Calculated properties

TaVSiC3 (P3m1, #156); HSE; computed bandgap energy 0.00 eV
Ba2HfSe4 (I4/mmm, #139); r2SCAN + SOC; r2SCAN E_g w/ SOC 0.79 eV
AgSbTe2 (P4/mmm, #123); r2SCAN+rVV10; magnetic moment per atom 0.00 μB per atom
YZnAl (P63/mmc, #194); r²SCAN; K_0 72 GPa
Co8Fe4Si3Ge (Pm-3m); GGA-PBEsol; density of states N(E) averaged over approximately E_F ± 0.4 eV 1.175 states/eV per atom; spin polarization around the Fermi energy -67.80 %; highest spin moment of any atom 2.678 μ_B
CrF3 (R-3c); r2SCAN+U; energy above the convex hull 0.0 meV/atom; ρ_calc 3.90 g/cm³; vs lab value: density 3.8 g/cm³ (288 to 298 K)
Ca2Cu2Al (Immm, #71); r²SCAN; Drude plasma frequency 4.36 eV; root mean square (RMS) electron velocity on the Fermi surface 6.21 ×10⁵ m/s; interconnect figure of merit ρλ 17.4 ×10⁻¹⁶ Ω m²; lowest Drude plasma frequency 2.80 eV; Drude plasma energy (maximum over directions) 5.63 eV; product of resistivity and electron mean free path along the most favourable axis 11.5 ×10⁻¹⁶ Ω m²
Rb2AgAlSb2 (Ibam); HSE; computed minimum direct energy gap 0.84 eV; computed band gap including spin-orbit coupling 0.68 eV; computed smallest same-k valence-to-conduction gap with SOC 0.70 eV
RbTmSeS (R3m); r2SCAN+rVV10 shifted to the HSE06 gap; refractive index n (λ → ∞) 2.20; high-frequency dielectric constant 4.86; real part of the complex refractive index at 589 nm 2.32; long-wavelength refractive-index anisotropy 0.086; birefringence value (Δn) at λ = 589 nm 0.115; Abbe no. 14
Sr3NF3 (Pm-3m, #221); r²SCAN; avg. Bader charge (Sr) 1.55 e; avg. Bader charge (N) -2.03 e; avg. Bader charge (F) -0.87 e
RbSr2TaO5 (Immm, #71); r²SCAN; lowest optical phonon frequency at Γ (imaginary shown as negative) 76.93 1/cm; mean high-frequency relative permittivity 3.666; n_∞ (orientational average) 1.915
Na2PdH4 (I4/mmm); r2SCAN shifted to the HSE06 gap; absorption threshold for vertical transitions at α = 1 μm⁻¹ 3.48 eV; computed excess of the optical onset over the energy gap 0.01 eV; absorption threshold for vertical transitions at α = 10 μm⁻¹ 3.99 eV; α_direct at λ = 589 nm 0.00 per μm; ideal solar cell efficiency for a 0.5 μm thick absorber with direct absorption only 1.3 %
Sc32IrSb31 (Im-3m, #229), pH: 7; a Pourbaix diagram (r2SCAN, with tabulated energies of ions and oxides); Gibbs free energy relative to the stable Pourbaix phases at 1.23 V and pH 7 6.53 eV/atom; fraction of non-O, non-H atoms dissolved or released as gas at pH 7 and 1.23 V 0.00 %; V(O-containing solid products)/V(parent) at pH 7, E = 1.23 V 1.5
Sn5(PO4)6 (R-3); r²SCAN; energy above the convex hull 0.0 meV/atom; cohesive energy 5.17 eV/atom; ρ_calc 4.12 g/cm³; DFT+SOC formation energy -2.170 eV/atom
Ni6Ge2Si (P-62m, #189), (0001) in-plane biaxial strain of +2%; GGA-PBEsol; density of states N(E) averaged over approximately E_F ± 0.2 eV 0.397 states/eV per atom; energy relative to the unstrained structure 1.526 meV/atom
Y2AgGa (Amm2, #38); r²SCAN; ratio of absorption cross-section to particle volume for a small sphere suspended in water at wavelengths of 400 to 700 nm 27 μm²/μm³; ratio of absorption cross-section to particle volume for a small sphere suspended in water at wavelengths of 700 to 1350 nm 5.9 μm²/μm³
(110) NaCdVO4 surface (Cmcm, #63), outermost layer O, subsurface V, Na and 2 O; r²SCAN; height of occupied surface states above the valence-band maximum (VBM) 0.36 eV; E_CBM − E_SS (lowest unoccupied surface state) 0.21 eV; mean tensile surface stress (τ_11 + τ_22)/2 1.0 N/m
ThCl4 (I41/amd, #141), interstitial lithium atom; r2SCAN+rVV10 with HSE06 band edges (remark: further charges may be stable); no. of unpaired electrons for defect charge +1 0.00; no. of unpaired electrons for defect charge 0 1
C6H12N2NiO6 (P21, #4); r2SCAN+U+rVV10; energy above the convex hull 141 meV/atom; ρ_calc 1.99 g/cm³
Ca2NiPd3Ge4 (P-4m2); r²SCAN; principal component of the electric field gradient at the calcium site 0.80 ×10²¹ V/m²; η_Q(Ca) 0.11; modulus of the calcium nuclear quadrupole coupling e²Qq/h 0.787 MHz; maximum calcium nuclear quadrupole resonance (NQR) frequency 0.169 MHz
NaLiSn2Br6 (R3, #146); r2SCAN+rVV10; modulus of the lithium nuclear quadrupole coupling e²Qq/h 0.020 MHz; maximum lithium nuclear quadrupole resonance (NQR) frequency 0.010 MHz
HgCd4SSe4 (R3m); HSE; computed E_g (direct) 0.975 eV
ScAlF6 (R-3, #148); r2SCAN + SOC; valence-band spin-splitting energy 0.00 meV; linear-in-k valence-band spin-splitting parameter 0.00 eV Å; spin-splitting energy ΔE (CB) 0.00 meV; linear spin-splitting coefficient of the conduction band 0.00 eV Å
CuCrSbO6 (P42nm, #102), absolute temperature 300 K; r2SCAN+U; percentage ratio of third-order to harmonic forces under classical thermal sampling 14; 100 × τ_4ph⁻¹/τ_total⁻¹ for heat-carrying modes 3; percentage contribution of tunneling to thermal conductivity 3